Computed values

## Zr6Rh7Al16 in Fm-3m
r2SCAN results
hydrostatic bulk modulus: 153 GPa

## Y₃Ag₄AlS₈ in #12
r2SCAN+rVV10 results
hydrostatic bulk modulus: 48.5 GPa

## BaFeO3 in Cmcm
r2SCAN+U results
hydrostatic bulk modulus: 93.5 GPa
observed: BaFeO3 (Pm-3m): bulk modulus 120 GPa (powder X-ray diffraction in a diamond-anvil cell to 50 GPa)

## Sr₆In₂O in #225
r2SCAN results
hydrostatic bulk modulus: 27.4 GPa